F6 Ge1 Zr1 (R3̄) by r2SCAN → cell volume per atom 17.1 Å3/atom
LGSe (LiGaSe₂) (R32) by PBE → cell volume per atom 30.1 Å3/atom [measured: LiGaSe2 (Pna21): volume = 22.98 Å³/atom (diffraction)]
C2 Ti1 Zr1 (P4/mmm), 1 + 1 superlattice by r2SCAN → cell volume per atom 11.7 Å3/atom
VFe2In (Fm-3m) by LDA → cell volume per atom 12.4 Å3/atom
Cs7 I6 (R3̄) by r2SCAN → cell volume per atom 63.4 Å3/atom
double perovskite cesium sodium bismuth chloride by PBEsol → cell volume per atom 31.5 Å3/atom [measured: volume = 31.87 Å³/atom (298 K, diffraction)]
TiZnGe (P63/mmc) by r2SCAN → cell volume per atom 15.3 Å3/atom
lanthanum scandate (LaScO₃) (P6̄m2) by LDA → cell volume per atom 17.9 Å3/atom [measured: LaScO3 (Pnma): volume = 13.31 Å³/atom (diffraction)]
La1 P1 Te1 (P2₁/m) by r2SCAN → cell volume per atom 28.6 Å3/atom
Al1 Be1 F6 Li1 (P1) by r2SCAN → cell volume per atom 10.2 Å3/atom
Cl6 Cu2 Zr1 (R3̄) by HSE06+D3 → cell volume per atom 22.5 Å3/atom
carbon (C) (R3̄m), -4.5% biaxial strain in the (0001) plane by optB88-vdW → cell volume per atom 8.2 Å3/atom [measured: unstrained C (Fd-3m): volume = 5.67 Å³/atom (303 K, diffraction)]
CdHgTe2 (P3m1) by RPBE → cell volume per atom 37.2 Å3/atom
Co1 Cu1 Li2 O4 (P2/m), no spin by r2SCAN+U → cell volume per atom 8.4 Å3/atom
B2 Rh5 Sc1 U2 (P4/mbm) by r2SCAN → cell volume per atom 15.3 Å3/atom
rock-salt tantalum carbide (Fm3̄m), at 5 GPa by TPSS → cell volume per atom 11.0 Å3/atom [measured: TaC (Fm-3m) at ambient pressure: volume = 11.04 Å³/atom (diffraction)]
Br8 Na2 Ti3 (R3̄m) by r2SCAN+rVV10 → cell volume per atom 27.5 Å3/atom
Cs2 Pb1 Se2 (Pm) by r2SCAN → cell volume per atom 43.7 Å3/atom
Ni (Fm-3m) by SevenNet-0 (machine-learned potential) → cell volume per atom 10.8 Å3/atom [measured: volume = 10.94 Å³/atom (293 K, diffraction)]
Co1 In1 Li2 (F4̄3m), no spin by r2SCAN → cell volume per atom 14.4 Å3/atom
Al1 Ga2 H18 La3 (P3̄) by r2SCAN → cell volume per atom 9.7 Å3/atom
NiAs-type VP (P63/mmc) by PBEsol → cell volume per atom 12.9 Å3/atom [measured: volume = 13.62 Å³/atom (diffraction)]
rock-salt lead selenide (Fm3̄m), -0.8% biaxial strain in the (001) plane by PBEsol+SOC → cell volume per atom 27.7 Å3/atom [measured: unstrained PbSe (Fm-3m): volume = 28.45 Å³/atom (120 K, diffraction)]
Cd1 I3 Sr1 (R3̄) by HSE06+D3 → cell volume per atom 39.6 Å3/atom
Ca4 Mg1 N6 Si2 (C2/m) by r2SCAN → cell volume per atom 13.5 Å3/atom
HgUO4 (Cmmm) by r2SCAN+rVV10 → cell volume per atom 15.1 Å3/atom
nickel monoaluminide (NiAl) (P6̄m2) by r2SCAN → cell volume per atom 12.2 Å3/atom [measured: NiAl (Pm-3m): volume = 11.96 Å³/atom (diffraction)]
Ir2 Lu4 Sb3 (P3̄m1) by r2SCAN → cell volume per atom 25.3 Å3/atom
iron tetrapolyvanadate (Fe₂V₄O₁₃) (P2₁/c) by r2SCAN+U → cell volume per atom 14.8 Å3/atom [measured: volume = 14.63 Å³/atom (153 K, diffraction)]
Cd1 Na1 Sb1 (Pnma) by r2SCAN → cell volume per atom 26.9 Å3/atom
K3 Lu5 O9 (P3̄1m) by HSE06 → cell volume per atom 15.3 Å3/atom
Li1 P1 Sn1 (P4/nmm) by r2SCAN → cell volume per atom 22.2 Å3/atom